| Compound | Space group | Case | Method | Remark | Result | observed |
|---|---|---|---|---|---|---|
| BiO | R-3m | - | r²SCAN+rVV10 | - | ρ_calc 9.45 g/cm^3; signed distance to the hull of all other phases (positive above) 195 meV per atom; cohesion energy 3.62 eV atom⁻¹; density of states at the Fermi level 0.16 per eV per atom | - |
| tetragonal LuPrSn6 | P4/mmm, no. 123 | - | SevenNet-0 (machine-learned potential) | - | lowest q = 0 optical phonon frequency ν_opt (minus sign if imaginary) 11.99 cm-1 | - |
| tetragonal GeSF2 | I-4m2, no. 119 | - | r²SCAN+D4 | - | average volume per atom 17 Å^3/atom | - |
| monoclinic Cs2BiInF6 | C2/m, no. 12 | - | r2SCAN | - | ρ_calc 4.84 g/cm^3; cohesion energy 3.78 eV atom⁻¹ | - |
| hexagonal PaPtSi | P63/mmc, no. 194 | - | r2SCAN | - | largest local moment 0.24 μB; saturation magnetisation μ_0M_s 0.00 T; magnitude of the spin polarization at the Fermi level 0.0 %; energy of the lowest non-ferromagnetic order relative to the ferromagnetic state -2 meV per magnetic atom | - |
| BeSc2S4 | Fd-3m | temperature: 300, grain: 50 | Boltzmann equation in PET-MAD, on a structure that the potential relaxed and DFT didn't | - | directionally averaged lattice contribution to the thermal conductivity at 300 K (MLFF + BTE) 12.18 W/(m K); lattice thermal conductivity along the most conductive direction at 300 K from the Boltzmann transport equation with a machine-learned potential 12.18 W/(m K); lowest directional lattice thermal conductivity at 300 K from the Boltzmann transport equation with a machine-learning interatomic potential 12.18 W/(m K); ratio of κL along the most conductive direction to that along the least conductive at 300 K (Boltzmann transport, ML interatomic potential) 1.00; average isotopically pure lattice thermal conductivity at 300 K (BTE, machine-learning potential) 12.30 W/(m K); average phonon linewidth as a percentage of frequency at 300 K from a BTE calculation with a machine learning potential (MLP) 0.8 % | - |
| rhombohedral ScIn2GaN4 | R-3m, no. 166 | - | PET-OMAD-S+D3(BJ) (machine-learned potential) | - | average volume per atom 11 Å^3/atom | - |
| monoclinic SrZrGeO5 | C2/c, no. 15 | - | r²SCAN+rVV10 | - | ρ_calc 4.93 g/cm^3; signed distance to the hull of all other phases (positive above) -2 meV per atom; cohesion energy 6.31 eV atom⁻¹ | - |
| hexagonal MgPb5 | P63/mmc, no. 194 | - | r2SCAN | - | net magnetization 0.0 μ_B/atom | - |
| orthorhombic LaRu2Si2 | Fmmm, no. 69 | - | PBEsol | - | theoretical E_gap 0.0 eV | LaRu2Si2 (ThCr2Si2 type, I4/mmm): band gap = 0 eV (a metal, no gap) |
| hexagonal LaRh4Al6 | P-6m2, no. 187 | - | r2SCAN | - | ρ_calc 6.53 g/cm^3; signed distance to the hull of all other phases (positive above) 145 meV per atom; cohesion energy 5.15 eV atom⁻¹; density of states at the Fermi level 0.42 per eV per atom | - |
| wurtzite BeO | P63mc | at 3 GPa | LDA | - | directional harmonic mean hole mass ⟨1/mh*⟩⁻¹ 1.053 m0 | - |
| tetragonal BaIr2Ge2 | I4/mmm, no. 139 | - | r²SCAN+rVV10 | - | average volume per atom 21 Å^3/atom | - |
| trigonal WMoN2 | P3m1, no. 156 | biaxially strained by +1% in the (10-10) plane | PBE | - | density of states N(E) averaged over approximately EF ± 0.2 eV 0.693 states/eV per atom; E(ε) − E(0) 3.379 meV per atom; avg. in-plane stress (+ = tension) 4.664 GPa | - |
| trigonal TiSSe | P3m1, no. 156 | two-dimensional (2D) nanosheet, 2 layers thick | PBE+D3(BJ) | - | cleaving energy 0.6 J m-2 | - |
| orthorhombic BaSn2IF5 | Pmma, no. 51 | - | r²SCAN+rVV10 | - | ρ_calc 5.53 g/cm^3; signed distance to the hull of all other phases (positive above) -20 meV per atom; cohesion energy 4.45 eV atom⁻¹ | - |
| rock-salt KBr | Fm-3m, no. 225 | - | PBE | - | Poisson's ratio νH in the Hill approximation 0.265; longitudinal sound velocity vl (polycrystalline) 2.995 km/s; polycrystalline transverse sound velocity 1.694 km/s; elastic Debye temperature θD 167.3 K | Poisson's ratio = 0.282 (isotropic average of measured elastic constants), longitudinal speed of sound = 3.051 km/s (rock salt, single crystal, 300 K, Hill average of single-crystal constants, ultrasonic pulse), transverse speed of sound = 1.695 km/s (isotropic speed), Debye temperature = 174 K (near absolute zero) |
| rhombohedral Na4Co3FeO8 | R-3m, no. 166 | - | r²SCAN+U | the magnetic order is undecided | largest local moment 0.94 μB; saturation magnetisation μ_0M_s 0.08 T; energy of the lowest non-ferromagnetic order relative to the ferromagnetic state 0.0 meV per magnetic atom | - |
| zinc-blende AlP | F-43m, no. 216 | biaxially strained by -1% in the (001) plane | RPBE | - | theoretical E_gap 1.7 eV | unstrained AlP (F-43m): band gap = 2.45 eV (300 K, indirect) |
| K2BaW2O8 | R-3m | - | HSE06 | - | theoretical E_gap 6.5 eV | - |
| β-MnO2 | P42/mnm | - | G0W0@HSE06 | - | minimum direct quasiparticle gap within a single spin channel (G_0W_0, HSE06 starting point) 1.80 eV; CBM exchange splitting (G0W0, HSE06 starting point) 0.00 eV; splitting between majority- and minority-spin valence band edges in HSE06-based G0W0 0.00 eV | - |
| PdPtS2 | Pmmm | no spin | r2SCAN | - | ρ_calc 8.08 g/cm^3; cohesion energy 4.43 eV atom⁻¹ | - |
| wurtzite AlSb | P63mc, no. 186 | - | PBE | - | lowest q = 0 optical phonon frequency ν_opt (minus sign if imaginary) 47.29 cm-1 | - |
| monoclinic PbLa2NiO6 | P21/c, no. 14 | - | r2SCAN | - | net magnetization 0.0 μ_B/atom | - |